First-principles data

Calculations on Co2Si(P2O7)2 [C2/c, #15] with r²SCAN+U yield an EFG tensor eigenvalue Vzz for Co of 9.26 ×10²¹ V/m², a ηQ(Co) of 0.41, a Co quadrupolar coupling magnitude of 94.1 MHz, a Co NQR frequency ν_NQR (highest line) of 19.8 MHz, an EFG tensor eigenvalue Vzz for Si of -1.30 ×10²¹ V/m² and a ηQ(Si) of 0.43.
Measurements on InAs0.50Sb0.50 (alloy, zinc blende, F-43m) find a band gap of 0.11 eV (film, 5 K, magneto-infrared transmission). Calculations on In2SbAs [P-4m2, #115] with HSE06 yield a calculated band gap Eg of 0.1 eV.
With r2SCAN, we obtain for intermetallic TaNi6Cu [P-6m2, #187] a N(EF) with SOC of 0.67 per eV per atom and a cohesive energy per atom with spin-orbit coupling (SOC) of 4.95 eV per atom.
Calculations on the aluminum vanadium oxide Al2VO5 [Cmcm, #63] with GW (G0W0@HSE06) yield a calculated Eg^dir of 2.85 eV, a bandgap calculated with spin–orbit coupling (SOC) of 2.82 eV, an energy separation between the spin-up and spin-down valence band maxima of 1.83 eV, an abs(E_CBM↑ − E_CBM↓) of 0.67 eV, a QP renormalization factor Z_VBM of 0.76 and a quasiparticle weight at the conduction band minimum of 0.76.
With r2SCAN, we obtain for Mg4Se3S [Pm-3m, #221] a Fröhlich polaron constant α of conduction electrons of 1.39, a conduction-band polaron binding energy of 54 meV, an electron polaron effective mass of 0.41 m_0, a Fröhlich polaron coupling constant for holes of 2.53, a binding energy E_pol of a hole polaron of 100 meV and a hole effective mass including the polaron correction of 1.7 m_0.
With HSE06 + spin-orbit coupling, we obtain for electrons in cubic perovskite RbPbCl3 a (PF/τ)_max (900 K, abs(S) ≥ 100 μV/K) of 9.3 ×10¹⁰ W/(m K² s).
Calculations on intermetallic Ca2Cu3AgGa4 [P-4m2, #115] with r2SCAN (remark: metallic, and in good metals electrons carry most of the heat) yield a ratio of bulk modulus to shear modulus of 2.97, a longitudinal acoustic velocity of 4.30 km/s, a vt of 2.07 km/s, a mean sound velocity vm of 2.33 km/s, a Debye temperature of 264 K and a κ_min of 0.68 W/m-K.
Calculations on intermetallic MgRhAg2 [P4/mmm, #123] with r2SCAN yield an EFG tensor eigenvalue Vzz for Ag of 8.66 ×10²¹ V/m² and a ηQ(Ag) of 0.17.
Calculations on the (10-10) intermetallic Sc4PdNi2Zn surface [R-3m, #166] (5.2 Å thick layer) with PBEsol yield a surface energy σ of 1.5 J/m^2.
With r²SCAN+rVV10, we obtain for the beryllium cadmium tin arsenide BeCdSn2As4 [I-42m, #121] (temperature: 600 K) a heat-carrier mean free path (median) of 100 nm, a median group velocity vg of the heat carriers of 2.1 km/s and a median phonon scattering time for heat-carrying modes of 38 ps.
With r2SCAN, we obtain for intermetallic Y6MgIn5 [Cmmm, #65] a Re(ε) at 633 nm of -3.3 and an imaginary part of the dielectric constant at a wavelength of 633 nm of 25.
With r2SCAN, we obtain for intermetallic Y4Cu3Al [Pmm2, #25] a d(log moment)/d(log volume) of -0.46 and a bulk modulus of elasticity of 66.9 GPa.
Calculations on intermetallic Ca2Zn6Sn3 [P-62m, #189] with r2SCAN yield a K0 of 54 GPa.
Calculations on the strontium titanium oxide SrTiO3 [R-3, #148] with r2SCAN yield a C11 of 241 GPa, a C12 of 118 GPa, a C13 of 70.5 GPa, a C33 of 187 GPa, a C44 of 49.5 GPa and a C14 of 5.0 GPa.
Calculations on intermetallic Ca6AuBi5 [Cmmm, #65] with r²SCAN+rVV10 yield a DOS(EF) of 0.42 per eV per atom.
Calculations on TlSe-type InGaSe2 (+1.2% biaxial strain parallel to (001)) with r2SCAN yield an atomic volume of 27 Å³ per atom.